We ran r2SCAN+rVV10, Reuss's bound at 300 K on AgSnSe2 (R-3m, no. 166) and found that its bulk modulus in the Reuss approximation at T = 300 K from the r2SCAN meta-GGA is 65.7 GPa.
When Ga4AlBN6 (R3, no. 146) (at 8 GPa) is calculated with r2SCAN, the lowest zone-center optical phonon frequency (negative if imaginary) is 166.9 cm-1.
When MgNbOsGa (F-43m, no. 216) is calculated with PBEsol+DMFT, the maximum dynamically screened moment of a d shell in the paramagnetic state is 0.000 μ_B and the largest equal-time local magnetic moment of any d shell is 1.694 μ_B.
When Ru (R-3m, no. 166) is calculated with GFN1-xTB (tight binding), the atomic volume is 14.1 A^3/atom. As measured, Ru (P63/mmc) has a volume of 13.55 Å³/atom (diffraction).
When Ca2RhRuO6 (P21/c, no. 14) is calculated with r2SCAN+SOC, the orbital moment of Rh with magnetisation in the [1 0 0.61] direction is 0.027 μ_B, the orbital moment of Ru with magnetisation in the [1 0 0.61] direction is -0.002 μ_B, the orbital moment of Rh with magnetisation in the [1 0 −0.46] direction is 0.025 μ_B and the orbital moment of Ru with magnetisation in the [1 0 −0.46] direction is -0.002 μ_B.
When SrGa2SnO6 (R-3, no. 148) (T/K = 600) is calculated with r2SCAN, the κL along a in a single 100 nm grain is 3.1 W m⁻¹ K⁻¹, the grain-interior phonon thermal conductivity parallel to b at 100 nm grain size is 3.1 W m⁻¹ K⁻¹ and the lattice thermal conductivity along the c axis within a single 100 nm grain is 1.5 W m⁻¹ K⁻¹.
When CrFePd14 (P4/mmm, no. 123) is calculated with r2SCAN, the net magnetization is 0.21 μB/atom.
We ran r2SCAN on the (11-20) surface of Hf2NiCu3Ga2 (P3m1) (6.2 Å film) and found that its WF is 4.81 eV.
When the BaAgSF(100) surface (P4/nmm, no. 129) (top layer BaAgSF, then BaAgSF, from the bulk band edges) is calculated with HSE06, the surface EA is 2.16 eV.
When BaCu3O4 (Cmmm) (+3% biaxial strain in the (010) plane) is calculated with PBEsol, the lowest zone-center optical phonon frequency (negative if imaginary) is 89.85 cm-1.
When Ba3(AsO4)2 (R-3m) is calculated with r2SCAN, the modulus of rigidity (G) is 36 GPa and the E is 94 GPa.
We ran SevenNet-0 (machine-learned potential) on MnIrCoAl (P42/mmc) and found that its atomic volume is 12.9 A^3/atom.